DFT results

Crystal	Space group	Functional	Thermal expansion at 300 K (a) [ppm/K]	Thermal expansion at 300 K (b) [ppm/K]	Thermal expansion at 300 K (c) [ppm/K]	observed
shcherbinaite (V2O5)	-	r2SCAN+rVV10	-0.7	-4.4	43.0	linear thermal expansion coefficient = 17.2 10⁻⁶/K (303 to 902 K, X-ray powder diffraction), linear thermal expansion coefficient = 35.2 10⁻⁶/K (along c, 303 to 902 K, X-ray powder diffraction)
CaFeO2	P-421m	r2SCAN+U	8.9	8.9	7.5	-
In6IrO12	R-3	r2SCAN	3.8	3.8	11.6	-